Within HSE06, the vacancy-hydrogen pair (V_Cd–H_i) in cubic CdTe (remark: shallow levels aren't counted) is found to have a highest charge state in which the defect is stable of 1 e and a minimum stable charge of -1 e. Within r2SCAN, tetragonal La2NiPd3Al4 in No. 115 is found to have a La 5d projected DOS at the Fermi level (states/eV per La atom) of 1.03, a La 4f projected DOS at the Fermi level (states/eV per La atom) of 0.085, a Ni 3d projected DOS at the Fermi level (states/eV per Ni atom) of 0.68, a Pd 4d projected DOS at the Fermi level (states/eV per Pd atom) of 0.20 and an Al 3p projected DOS at the Fermi level (states/eV per Al atom) of 0.71. Pu2Tc2Ge2C in C2/m was studied in r2SCAN, where its Pu 6d projected DOS at the Fermi level (states/eV per Pu atom) equals 0.36, its Pu 5f projected DOS at the Fermi level (states/eV per Pu atom) equals 1.38, its Tc 4d projected DOS at the Fermi level (states/eV per Tc atom) equals 0.73, its Ge 4s projected DOS at the Fermi level (states/eV per Ge atom) equals 0.015, its Ge 4p projected DOS at the Fermi level (states/eV per Ge atom) equals 0.14 and its C 2p projected DOS at the Fermi level (states/eV per C atom) equals 0.084. Within HSE06, the calcium-chlorine pair (Ca_Zr–Cl_O) in monoclinic ZrO2 (remark: the host may rearrange around Ca_Zr–Cl_O(+2); a lower state of Ca_Zr–Cl_O(+2) may be missing; the host may rearrange around Ca_Zr–Cl_O(+1)) is found to have a (2+/+) CTL above the VBM of 0.59 eV and a (2+/+) CTL below the CBM of 4.62 eV. monoclinic Mg16AgAl12 in No. 8 was studied in r2SCAN, where its volume equals 19.5 Å³/atom. cubic Mn4Ir3PtSn4 in No. 215 (FM configuration) was studied in optPBE-vdW, where its largest single-site spin moment (m_max) equals 3.617 Bohr magnetons. Magnesium substituting for copper in orthorhombic CaCu2O3 in No. 59 (sublattice concentration 1/16) was studied in PBEsol, where its DOS near E_F (about ±0.4 eV) equals 0.292 states/eV per atom. Within r2SCAN, Ti2CuB2 in Cmmm is found to have an intraband plasma frequency of 3.93 eV, an RMS Fermi velocity of 4.26 ×10⁵ m/s, a figure of merit ρ_0λ of 14.0 ×10⁻¹⁶ Ω m², a minimum plasma energy ħω_p of 3.21 eV, a largest principal value of ω_p of 4.68 eV and a resistivity–mean free path product along the best axis of 9.79 ×10⁻¹⁶ Ω m². monoclinic NiV2S4 in No. 12 was studied in AM05, where its volume equals 14.0 Å³/atom. rhombohedral BaCo(PO4)2 in No. 148 (calculated at 600 K) was studied in r2SCAN+U, where its lattice thermal conductivity κ_L of an individual 100 nm crystallite along the a axis equals 3.2 W m-1 K-1, its b-axis lattice thermal conductivity of a single 100 nm grain equals 3.2 W m-1 K-1 and its lattice thermal conductivity κ_L of an individual 100 nm crystallite along the c axis equals 1.3 W m-1 K-1. Within SOGGA, orthorhombic AlMo5W3 in No. 44 is found to have a DOS near E_F (about ±0.2 eV) of 0.497 states/eV per atom. trigonal RbPtO6I in No. 149 was studied in PBEsol, where its bulk modulus K equals 56 GPa. Within r2SCAN+rVV10, rhombohedral NaCmTe2 in No. 166 is found to have a Cm–Te nearest-neighbor distance of 3.14 Å and a minimum sodium–tellurium bond distance d_min of 3.22 Å. Within r2SCAN+U, rhombohedral Pb2CeFeO6 in No. 146 is found to have an electron effective mass in the ab plane of 4.1 m₀ and an electron effective mass along c of 4.7 m₀. The 119Sn Mössbauer spectrum of orthorhombic Nb12Sn3As in No. 47 was studied in r2SCAN, where its average Mössbauer isomer shift (IS) referenced to CaSnO3 or SnO2 equals 1.40 mm/s. mullite-type BiMn2O5 was studied in BLYP, Reuss's bound, as under hydrostatic pressure, where its bulk modulus K equals 112 GPa. In experiments on it, the bulk modulus is 138 GPa (synchrotron powder XRD in diamond anvil cell).